Q: What does HSE06 give for Ge1 O4 Pb1 [Pbcn]?
A: The computed minimum direct band gap is 1.35 eV.

Task: estimate the r²SCAN+rVV10 result for the barium magnesium gallium arsenide Ba2MgGa2As4 [C2/m].
Answer: normalized first moment of the occupied As 4s projected density of states about the VBM -10.49 eV, number of electrons in occupied 4p states per As atom 4.3 and normalized first moment of the occupied As 4p projected density of states about the VBM -2.53 eV

Task: estimate the r2SCAN result for HfAg2Zn [Fm-3m].
Answer: bulk resistivity at room temperature 26.6 uOhm cm

Q: What does r2SCAN give for the (0001) surface plane of erbium tungsten boride ErWB4 [P6/mmm]?
A: The specific surface energy is 2.56 J/m².

Q: What does r2SCAN give for the copper gold silicide Cu2AuSi [Pmm2]?
A: The bare plasma frequency ωpl is 7.27 eV, the Fermi velocity vF (rms) is 9.94 ×10⁵ m/s, the interconnect figure of merit ρλ is 9.52 ×10⁻¹⁶ Ω m², the minimum unscreened plasma frequency is 7.07 eV, the maximum plasma frequency is 7.62 eV and the ρλ product along the best axis is 8.94 ×10⁻¹⁶ Ω m².

Task: estimate the GW (G₀W₀@HSE06) result for Ge5 Se4 Te1 [C2/m].
Answer: computed minimum direct band gap 0.45 eV, spectral weight of the quasiparticle peak at the VBM 0.77, renormalisation factor Z at the conduction-band minimum 0.78, computed band gap including spin-orbit coupling 0.37 eV and computed spin-orbit-corrected direct band-gap energy 0.40 eV

Task: estimate the r2SCAN result for intermetallic Pd4AgGa [Cmmm].
Answer: free-carrier plasma energy without interband screening 5.55 eV, minimum unscreened plasma energy over polarizations 4.80 eV, localized surface plasmon resonance quality factor −ε1/ε2 at 633 nm 0.57, absorptance averaged over the solar spectrum in the opaque limit 34 %, visible light transmittance of a 10 nm film 31 % and hyperbolic window width 0.00 eV

Q: What does r²SCAN+U give for stibivanite (VSb2O5) [C2/c]?
A: The effective mass of electrons at an angle of 3° to the crystallographic c axis is 0.72 m0, the me*[010] is 1.0 m0 and the electron mass in a direction 3° away from the perpendicular to the b–c plane is 2.5 m0.

Q: What does r2SCAN give for Nb5Ni [Cmmm]?
A: The optical absorption per unit volume of a small spherical particle in water between 400 and 700 nm is 11 μm²/μm³ and the optical absorption per unit volume of a small spherical particle in water between 700 and 1350 nm is 2.3 μm²/μm³.

Q: What does r²SCAN with spin–orbit coupling give for holes in CaPb3 [Pm-3m] (remark: The undoped crystal's own electrons and holes change the coefficient by 10 μV/K or more up to 10²⁰ per cm³ at 300 K, up to 10²¹ at 600 K and up to 10²¹ at 900 K, and the second set's often at heavier doping and lower temperature too. Those values, of which some even have their sign reversed, hang on the overlap, and on giving electrons and holes the same relaxation time. r2SCAN can close a real gap. HSE06 gives these bands no gap)?
A: The thermoelectric power (TEP) at 600 K with doping of 1e+18 per cubic centimetre is -27 uV/K, the thermoelectric power (TEP) at 600 K with doping of 1e+19 per cubic centimetre is -27 uV/K, the thermoelectric power (TEP) at 600 K with doping of 1e+20 per cubic centimetre is -24 uV/K and the thermoelectric power (TEP) at 600 K with doping of 1e+21 per cubic centimetre is 14 uV/K.

Task: estimate the r2SCAN result for intermetallic Na5Sr3 [P4/mmm].
Answer: Sr-4d N(EF) per eV per Sr atom 1.02

Task: estimate the r2SCAN result for Au1 Bi8 Hf4 Rh9 Sn2 Zr6 [P-4] (temperature: 300).
Answer: lattice thermal conductivity along the most conductive direction at 300 K (BTE, r2SCAN) 6.48 W/(m·K), r2SCAN-BTE orientationally averaged lattice thermal conductivity at 300 K in the isotopically pure limit 6.13 W/(m·K), 4-phonon to total scattering rate ratio for heat-carrying modes (phonon BTE, r2SCAN, 300 K) 2.1 %, r2SCAN BTE mean free path Λ50 at 50% thermal conductivity accumulation at 300 K 97.3 nm, a-axis lattice thermal conductivity at 300 K (r2SCAN, phonon BTE) 5.88 W/(m·K) and b-axis κl at T = 300 K obtained by solving the BTE with the r²SCAN functional 5.88 W/(m·K)

Q: What does r²SCAN+rVV10 give for the mercury beryllium selenide Hg3BeSe4 [P-43m]?
A: The mean atomic volume is 25.5 Å³ per atom.

Task: estimate the HSE06 result for LiLa2YHfTiO9 [P-1].
Answer: computed Eg 5.21 eV

Task: estimate the vdW-DF3-opt2 result for Bi7 F11 O5 [C2].
Answer: formation enthalpy -2.18 eV/atom

Task: estimate the r2SCAN result for glassy Si25.2La13O45.8N16.1 (remark: a learned potential made the glass).
Answer: static dielectric constant 12.125

Q: What does HSE06 give for As1 Au1 Se1 Th3 [Imm2]?
A: The computed Eg is 0.00 eV.

Q: What does r²SCAN+rVV10 give for Pnma NiSi(001) on Fm-3m CaSe(100)?
A: The shortest film–substrate distance is 2.40 angstrom and the dipole potential step across the interface is 1.45 eV.

Task: estimate the r²SCAN+rVV10 result for CoInTiS3 [P21/m] (at 300 K).
Answer: median mean free path (MFP) of heat-conducting phonons 4.1 nm, median group speed of heat-conducting phonon modes 1.8 km s⁻¹ and median phonon lifetime (heat-carrying modes) 2.2 ps

Task: estimate the r²SCAN+rVV10 with HSE06 band edges result for a missing Cd atom in magnesium cadmium zinc telluride MgCdZn2Te4 [I-42m].
Answer: E_ZPL (electron capture, initial charge -1) 1.29 eV, Franck–Condon relaxation energy on electron trapping by the -1 charge state 0.29 eV, mean phonon energy ħω for electron capture at q = -1 19 meV, lower bound on the electron–phonon coupling strength (Huang–Rhys S) for electron capture at defect charge -1 15.1, classical activation energy for non-radiative electron capture by a centre of charge -1 0.88 eV and luminescence band maximum for radiative capture of an electron by the defect with charge -1 1.00 eV

Q: What does r2SCAN give for D024 DyAl3?
A: The plasma frequency is 4.5 eV, the r.m.s. band velocity at the Fermi level is 0.80 ×10⁶ m/s, the total density of states at EF (spin up + spin down) is 0.23 per eV per atom, the electron–phonon mass-enhancement parameter λ is 0.23, the transport electron-phonon coupling constant is 0.23 and the phonon energy at which the cumulative transport electron-phonon coupling reaches half its total is 22 meV.

Q: What does HLE17 give for a 2D sheet of P1 Se4 Y1 [P-1] (1L nanosheet)?
A: The computed smallest valence-to-conduction band gap at the same k-point is 1.912 eV.

Task: estimate the r²SCAN+rVV10 with HSE06 band edges result for PdSe2 on MoSSe.
Answer: CBM of PdSe2 relative to MoSSe -0.0487 eV

Task: estimate the r2SCAN result for SrCaHf2O6 [Imm2].
Answer: shear modulus G 92.0 GPa, Young's modulus 234 GPa, ν 0.27, density ρ 7.27 g cm⁻³, K 169 GPa and universal anisotropy index (5G_V/GR + KV/KR − 6) 0.14

Q: What does r2SCAN give for Sc2RhSn6 [Cmmm]?
A: The C11 is 126 GPa, the C12 is 43.7 GPa, the C13 is 72.7 GPa, the C22 is 115 GPa, the C23 is 45.2 GPa and the C33 is 110 GPa.

Task: estimate the r²SCAN+U result for the magnesium cobalt oxide Mg3CoO4 [Cmmm].
Answer: C44 133 GPa, C55 97.8 GPa and C66 134 GPa

In experiments on Sb2O3 (Pccn), the highest zone-centre phonon is 683.3 cm⁻¹ (powder, Raman).
Q: What does r2SCAN give for valentinite (antimony trioxide) (remark: without LO-TO splitting)?
A: The highest phonon wavenumber at q = 0 (without LO–TO splitting) is 715 cm⁻¹.

Q: What does r²SCAN+U give for the neodymium manganese vanadium oxide NdMn3V4O12 [R-3]?
A: The depth of the other spin channel's band edge below the valence band maximum is 2.45 eV and the CBM offset between the two spin channels is 1.19 eV.

Q: What does r²SCAN shifted to the HSE06 gap give for thulium oxyorthosilicate [P21/c]?
A: The long-wavelength limit of the optical refractive index n∞ is 1.81, the ε_inf is 3.27, the refractive index at 589 nm is 1.83, the birefringence in the long-wavelength limit is 0.019, the optical birefringence at 589 nm is 0.021 and the constringence is 62.

Q: What does r²SCAN+rVV10 give for the titanium vanadium platinum selenide TiVPt2Se8 [P2/m]?
A: The electronic density of states near the Fermi level (within about 0.4 eV) is 0.372 states/eV per atom, the spin polarisation near the Fermi level is 34.43 % and the maximum local spin moment is 1.542 μB.

Task: estimate the r2SCAN result for the (001) surface plane of Ge1 O6 V2 [P-1] (top layer O, then V).
Answer: Δz of surface O (positive away from the slab center) -0.01 angstrom

Task: estimate the r2SCAN result for the chromium cobalt phosphide CrCo3P4 [Pm].
Answer: shear modulus G 125 GPa, Young's modulus 301 GPa, ν 0.21, density ρ 6.37 g cm⁻³, K 166 GPa and universal anisotropy index (5G_V/GR + KV/KR − 6) 0.37